When Ba2Pt(OH)8 in Pbca is calculated with r2SCAN shifted to the HSE06 gap, the E_onset (direct absorption, α = 1/μm) is 5.02 eV, the calculated optical absorption onset relative to E_g is 0.62 eV, the E_onset (direct absorption, α = 10/μm) is 6.13 eV, the α at 589 nm (direct transitions only) is 0.00 per μm and the photovoltaic efficiency limit of a 0.5 μm film from direct optical transitions is 0.0 %.

We ran DFT (r2SCAN) on RaAu2(SO4)4 in C2/m, No. 12 and found that its Ra-site V_zz is -9.79 ×10²¹ V/m², its Ra-site field-gradient asymmetry parameter is 0.43, its S-site V_zz is -4.84 ×10²¹ V/m², its S-site field-gradient asymmetry parameter is 0.77, its absolute value of the nuclear quadrupole coupling constant of sulfur is 8.12 MHz and its highest-frequency S NQR line is 4.45 MHz.

We ran DFT (r2SCAN) on Ti6IrSb in Pm-3 and found that its DOS at E_F with SOC is 1.15 per eV per atom.

When Ca3Cu4Ge4 in Immm, No. 71 is calculated with DFT (r2SCAN), the ε″ (interband, 3 eV) is 8.7 and the ε″ (interband, 5 eV) is 7.1.

We ran DFT (r2SCAN) on Mo2Si in I4/mcm, No. 140 (+1.8% shear strain between [100] and [001]) and found that its lowest zone-centre optic mode frequency (negative when imaginary) is 141.7 cm⁻¹.

We ran r2SCAN+rVV10 on CsLiHgS2 in Cmme, No. 67 and found that its Cs-site V_zz is 2.25 ×10²¹ V/m², its Cs-site field-gradient asymmetry parameter is 0.67, its absolute value of the nuclear quadrupole coupling constant of cesium is 0.187 MHz, its highest-frequency Cs NQR line is 0.038 MHz, its Li-site V_zz is 0.06 ×10²¹ V/m² and its Li-site field-gradient asymmetry parameter is 0.07.

Experiment gives ZnMoO4 (P-1) an optical gap of 3.96 eV (roughly, as the cut-off of a 2 mm thickness, at an unstated temperature, by optical transmission, on a single crystal). We ran GW (G0W0 from r2SCAN) on zinc molybdate (ZnMoO4) in P-1, No. 2 and found that its calculated energy gap is 5.93 eV.

We ran r2SCAN with the coupling to phonons on Zr8C4O3 in C2/m and found that its electronic specific heat coefficient γ calculated with r2SCAN is 19.79 mJ/(mol K²).